{"compound": "SrFeF6", "space_group": "P-1", "method": "HSE06 hybrid DFT", "calculated least direct gap [eV]": 2.09}
{"compound": "alpha-aluminum trihydride", "method": "r2SCAN meta-GGA", "volume [Å³/atom]": 8.3, "experiment": "AlH3 (Pnnm): volume = 9.52 Å³/atom (293 K, diffraction)"}
{"compound": "Fe8Ni", "space_group": "I4/mmm", "method": "r2SCAN meta-GGA", "calculated band gap [eV]": 0.00}
{"compound": "zinc hexafluorostannate", "space_group": "P-31c", "method": "r2SCAN meta-GGA", "field gradient Vzz (F) [×10²¹ V/m²]": 13.8, "field gradient's asymmetry (F)": 0.22}
{"compound": "Au2BaF12", "space_group": "P-4m2", "method": "r2SCAN+rVV10", "volume [Å³/atom]": 16.8}
{"compound": "half-Heusler NbFeSb(110) grown on rhombohedral Sr3P2O8(01-12)", "method": "r2SCAN+rVV10", "work of separation [J/m²]": 1.00, "shortest distance across [Å]": 2.10, "interface dipole [eV]": 1.64}
{"compound": "AuCu4Ru", "space_group": "Pmmm", "method": "r2SCAN meta-GGA", "volume [Å³/atom]": 13.0}
{"compound": "MgO4Ti2", "space_group": "Imma", "method": "r2SCAN+U shifted to the HSE06 gap", "refractive index at 589 nm (along a)": 2.26, "refractive index at 589 nm (along b)": 2.37, "refractive index at 589 nm (along c)": 2.36}